compound & space group & case & functional & remark & result & experiment \\
\hline
tetragonal CoAgZn2 & #123 & - & DFT (r2SCAN) & - & magnetization M 0.00 μ_B/atom & - \\
rhombohedral Na2Li2Zn3S5 & #160 & phosphorus replacing sulfur & DFT (r2SCAN) & - & acceptor-related photoluminescence bandwidth (room temperature) 0.39 eV & - \\
rhombohedral CaMnFe4O8 & #160 & - & r²SCAN+U & - & magnetization M 0.00 μ_B/atom & - \\
monoclinic SrCaMnGaO5 & #5 & - & r²SCAN+U & - & EFG Vzz (Sr) -2.99 ×10²¹ V/m²; asymmetry parameter η of the Sr EFG tensor 0.97; magnitude of CQ(Sr) 22.0 MHz; highest Sr NQR frequency 3.38 MHz; EFG Vzz (Ca) 1.71 ×10²¹ V/m²; asymmetry parameter η of the Ca EFG tensor 0.82 & - \\
orthorhombic HfTiW & #74 & - & DFT (r2SCAN) & - & magnitude of CQ(Ti) 13.7 MHz; highest Ti NQR frequency 2.62 MHz; EFG Vzz (W) 22.7 ×10²¹ V/m²; asymmetry parameter η of the W EFG tensor 0.58 & - \\
monoclinic LaRuGa2 & #11 & - & DFT (r2SCAN) & - & ε2^inter(0.5 eV) 27; ε2^inter(0.75 eV) 40; ε2^inter(1 eV) 36; ε2^inter(1.25 eV) 29; ε2^inter(1.5 eV) 27; ε2^inter(2 eV) 26 & - \\
orthorhombic Sc2ZrIr & #63 & - & DFT (r2SCAN) & - & ε2^inter(3 eV) 11; ε2^inter(5 eV) 8.2 & - \\
orthorhombic lanthanum gallate & #62 & - & r²SCAN+rVV10 & - & bulk modulus B 185 GPa & bulk modulus 172 GPa (isothermal equation of state from diffraction to 2.2 GPa) \\
tetragonal CsRbHfCl4Br2 & #119 & - & r²SCAN+rVV10 & - & ΔEf -2.29 eV/atom & - \\
a-Ga2Hf2O7/GaAs heterojunction & - & - & r²SCAN with hybrid band edges & a learned potential made the glass; this method failed its lab check & conduction-band edge of Ga2Hf2O7 above that of GaAs 1.384 eV; valence-band edge of GaAs above that of Ga2Hf2O7 2.981 eV & - \\
rhombohedral Sc3MgAu4 & #166 & - & DFT (r2SCAN) & - & ε2^inter(3 eV) 7.5; ε2^inter(5 eV) 8.2 & - \\
tetragonal Pt2NiAl & #123 & - & DFT (r2SCAN) & - & Ni-site μ_spin magnitude (incl. SOC) 0.66 μB; net spin magnetisation including spin-orbit coupling 0.81 μB per formula unit & - \\